DFT results

formula; space group; system; theory; remark; result; lab value
monoclinic ZnGe(PO4)2; C2/m; -; r²SCAN; -; "single-crystal elastic constant C44 56.3 GPa; single-crystal elastic constant C55 77.9 GPa; single-crystal elastic constant C66 77.4 GPa; single-crystal elastic constant C15 46.8 GPa; single-crystal elastic constant C25 23.8 GPa; single-crystal elastic constant C35 50.4 GPa"; -
rhombohedral Rb3La3CeS8 (rubidium lanthanum cerium sulfide); R-3m; -; HSE06; -; "calculated minimum direct band gap 2.67 eV; calculated Eg (with SOC) 2.53 eV"; -
trigonal CaTiTeO6; P-31c; holes; HSE06+SOC; The holes are so heavy that they may hop rather than move in bands, which the calculation assumes; "Seebeck coefficient S at T = 900 K and doping concentration 1e+18 cm⁻³ 879 uV/K; Seebeck coefficient S at T = 900 K and doping concentration 1e+19 cm⁻³ 681 uV/K; Seebeck coefficient S at T = 900 K and doping concentration 1e+20 cm⁻³ 482 uV/K; Seebeck coefficient S at T = 900 K and doping concentration 1e+21 cm⁻³ 283 uV/K"; -
2H-VTe2; P63/mmc; -; r2SCAN+rVV10; -; "bare Drude plasma energy 1.66 eV; lowest principal unscreened plasma frequency 1.50 eV; first (lowest) plasmon energy 18.55 eV; onset of interband transitions 0.53 eV; absorptance averaged over the solar spectrum in the opaque limit 56 %; daylight transmission at 10 nm thickness 33 %"; -
monoclinic RbInCrCl6 (rubidium indium chromium chloride); C2; -; r2SCAN+U+rVV10; -; volume per atom 29.5 A^3/atom; -
monoclinic PbAuF5 (lead gold fluoride); C2/c; -; HSE06 with spin-orbit coupling; -; calculated bandgap energy 2.83 eV; -
orthorhombic BaMg5Si3 (barium magnesium silicide); Cmcm; -; r²SCAN; may be too low, without LO-TO splitting; phonon cutoff frequency 372 1/cm; -
orthorhombic BaPbO3 (barium lead oxide); Imma; -; HSE06 with spin-orbit coupling; -; "HSE06+SOC band gap 0.48 eV; signed inversion gap at the HSE06 level (positive if normal, negative if inverted) 1.22 eV"; -
rhombohedral LiPb2MnO6 (lithium lead manganese oxide); R3; -; r²SCAN; -; "plasma frequency ωp 1.29 eV; rms band velocity at the Fermi level 2.76 ×10⁵ m/s; ρ·λ 85.4 ×10⁻¹⁶ Ω m²; smallest intraband plasma frequency 1.15 eV; highest plasma frequency ωp in any direction 1.53 eV; figure of merit ρλ along the optimal transport axis 60.3 ×10⁻¹⁶ Ω m²"; -
trigonal Pd3TeS2Se3; P3m1; -; HSE06+D3(BJ); -; formation energy per atom -0.32 eV per atom; -
tetragonal NbNi15Ge4 (niobium nickel germanide); P4/mmm; -; r²SCAN; -; "⟨q_Bader⟩(Nb) 1.29 e; ⟨q_Bader⟩(Ni) -0.14 e; ⟨q_Bader⟩(Ge) 0.20 e"; -
tetragonal TiV2 intermetallic; I4/mmm; (1 0 1)-oriented surface; PBEsol; -; E_surf 2.25 J m⁻²; -
orthorhombic Cs2Cd3Te4 (cesium cadmium telluride); Ibam; -; r2SCAN+D3; -; volume per atom 38.2 A^3/atom; volume 37.08 Å³/atom (diffraction)
MgCoP; P4/nmm; -; r²SCAN; -; "orbital-resolved DOS at EF for Co 3d (eV⁻¹ per Co atom) 0.69; orbital-resolved DOS at EF for P 3p (eV⁻¹ per P atom) 0.31"; -
orthorhombic LaNi6Al6 intermetallic; Immm; -; r²SCAN; -; "orbital-resolved DOS at EF for La 5d (eV⁻¹ per La atom) 0.71; orbital-resolved DOS at EF for La 4f (eV⁻¹ per La atom) 0.072; orbital-resolved DOS at EF for Ni 3d (eV⁻¹ per Ni atom) 0.58; orbital-resolved DOS at EF for Al 3p (eV⁻¹ per Al atom) 0.39"; -
In3GaN3Sb; P3m1; +1.5% uniaxial strain along [0001]; HSE06; -; average DOS within approximately ±0.2 eV of the Fermi level 0.139 states/eV per atom; -